r2SCAN predicts that tetragonal Y2RhPt9 [P4/mmm] has a ρλ along the worst axis of 27.0 ×10⁻¹⁶ Ω m² and a current spin polarization of 8 %.
PBEsol gives monoclinic Ba2Ag2S2Se [C2/m] ((001) in-plane biaxial strain of -1.5%) a lowest zone-center optical phonon frequency (negative if imaginary) of 55.09 cm⁻¹.
r2SCAN gives Ba2AcRhO6 [C2/m] a Drude plasma frequency of 0.81 eV, a Fermi velocity vF (rms) of 1.18 ×10⁵ m/s, a ρ0λ product of 97.5 ×10⁻¹⁶ Ω m², a smallest principal plasma frequency of 0.59 eV, a largest principal plasma frequency of 1.02 eV and a product of bulk resistivity and mean free path (ρ0λ) along the optimal axis of 69.4 ×10⁻¹⁶ Ω m².
PBEsol gives tetragonal TiPd7 [I4/mmm] an elastic stiffness c33 of 267.6 GPa, an elastic stiffness c44 of 105.9 GPa, a Hill-averaged Poisson ratio of 0.337, an aggregate compressional wave velocity VP of 5.170 km s⁻¹, an aggregate shear-wave velocity VS of 2.567 km s⁻¹ and a θD^el of 351.6 K.
r2SCAN shifted to the HSE06 gap gives triclinic RbSb2(PO4)(SO4)2 [P-1] a refractive index in the long-wavelength limit of 1.75, an electronic part of the relative permittivity (εel) of 3.05, a refractive index n (λ = 589 nm) of 1.77, a birefringence Δn at long wavelengths of 0.075, a birefringence value (Δn) at λ = 589 nm of 0.082 and an Abbe no. of 40.
PET-OMat-S (machine-learned potential) predicts that tetragonal CsZn4Bi3 [P4/mmm] (remark: without LO-TO splitting) has a highest-frequency Γ mode without LO–TO splitting of 152 cm⁻¹.
r2SCAN predicts that MgMnVS4 [Imm2] (at 300 K) (remark: metallic, and in good metals electrons carry most of the heat; the lattice part leaves out scattering by electrons, so may be too high) has a lattice thermal conductivity along the a axis of 5.2 W/m·K, a LTC along the b-axis of 4.8 W/m·K and a lattice thermal conductivity along the c axis of 5.3 W/m·K.
r2SCAN+rVV10 gives Cmc21 WP2(010) on Pa-3 MgSe2(100) a shortest interatomic distance across the interface of 2.34 angstrom and an interfacial dipole energy of 0.01 eV.
r2SCAN+rVV10 shifted to the HSE06 gap gives C18H14N2O4S [P-1] a refractive index at 589 nm in a direction 40° from the b axis of 1.55, a refractive index at 589 nm for light polarized at 19° to a of 1.95 and a n(589 nm) at 26° from c of 2.13.
r2SCAN predicts that tetragonal Y2Rh3CuGe4 [P-4m2] has a Drude plasma frequency of 4.39 eV, a Fermi velocity vF (rms) of 4.83 ×10⁵ m/s, a ρ0λ product of 13.2 ×10⁻¹⁶ Ω m², a smallest principal plasma frequency of 3.14 eV, a largest principal plasma frequency of 4.90 eV and a product of bulk resistivity and mean free path (ρ0λ) along the optimal axis of 10.7 ×10⁻¹⁶ Ω m².
PBEsol gives orthorhombic Co2B [Fddd] a calculated band gap of 0.0 eV. In the lab, Co2B (I4/mcm) shows a band gap of 0 eV (a metal, no gap).
r2SCAN+rVV10 gives melt-quenched amorphous AlBSiON (18.4 at.% Al, 13.3 at.% B, 7.4 at.% Si, 57.8 at.% O and 3 at.% N) (remark: a learned potential made the glass) an electronic dielectric constant of 2.55 and a static dielectric constant of 5.97.
r2SCAN gives hexagonal CoTa4S8 [P63/mmc] a distance between the nearest cobalt and sulfur atoms of 2.42 angstrom and a distance between the nearest tantalum and sulfur atoms of 2.44 angstrom.
r2SCAN predicts that tetragonal YCrRh4Ga2 [P4/mmm] has a density of states at the Fermi level of 0.28 per eV per atom.
r2SCAN gives monoclinic YAlB2O6 [C2/c] a magnetic moment of 0.0 μ_B/atom.
r2SCAN gives orthorhombic V12MnGe3 [Pmmm] a PDOS(EF) of vanadium 3d orbitals per eV per atom of V of 0.94, a PDOS(EF) of manganese 3d orbitals per eV per atom of Mn of 0.52, a PDOS(EF) of germanium 4s orbitals per eV per atom of Ge of 0.014 and a PDOS(EF) of germanium 4p orbitals per eV per atom of Ge of 0.11.
r2SCAN+rVV10 predicts that monoclinic LiCeIBr4 [C2/m] has a mean atoms-in-molecules (AIM) basin volume for Li of 4.1 Å^3, a mean atoms-in-molecules (AIM) basin volume for Ce of 19.4 Å^3, a mean atoms-in-molecules (AIM) basin volume for I of 46.8 Å^3 and a mean atoms-in-molecules (AIM) basin volume for Br of 41.1 Å^3.
r2SCAN with HSE06 band edges predicts that a H interstitial defect in rhombohedral Al6Ge5 [R-3c] (Δμ at the growth limit of lowest defect ΔHf) has an E_form (EF at midgap) of 1.39 eV.
DD-RSH-CAM predicts that N on O's site in Bi2CuSbO6 [P21/c] (site 4e at 0.36 0.05 0.23) (remark: further charges may be stable) has an ε(-1/0) − Ev of 2.22 eV and an Ec − ε(-1/0) of 1.59 eV.
r2SCAN with HSE06 band edges gives Ni on Si's site in 3C-SiC [F-43m] a ZPL energy for electron capture by the +1 charge state of 1.32 eV, a lattice relaxation energy for electron capture by the +1 charge state of 0.27 eV, a mean phonon energy Eph for capture of an electron by the +1 charge state of 78 meV, a lower limit on the Huang–Rhys factor for electron capture by a center of charge +1 of 3.4, a classical barrier height Eb for radiationless electron capture at defect charge +1 of 1.03 eV and a free-to-bound emission peak (radiative electron capture, initial q = +1) of 1.05 eV.
r2SCAN+rVV10 gives monoclinic Ba2GaSiP [P21/m] an elastic tensor component C46 of -4.1 GPa.
r2SCAN gives cubic YNi4Cd [F-43m] a unit-cell parameter a of 6.974 angstrom, a calculated density of 8.540 g/cm³, a mean nearest-neighbour (NN) spacing of 2.593 angstrom and an avg. distance from Y to its 16 NNs of 2.925 angstrom. When YNi4Cd (F-43m) is measured, a = 7.031 Å (single crystal, 295 K, powder XRD with Si standard).
r2SCAN+rVV10 predicts that trigonal Bi2WTe5 [P3] (remark: the magnetic order is undecided) has a largest local moment of 0.22 μ_B, a magnetic polarization J of 0.00 T, a magnitude of the spin polarization at the Fermi level of 3 % and an energy of the lowest non-ferromagnetic order relative to the ferromagnetic state of 0.0 meV per magnetic atom.
r2SCAN predicts that monoclinic Ga3BN2As2 [Cm] has a density of states within about 0.2 eV of the Fermi energy of 0.049 states/eV per atom.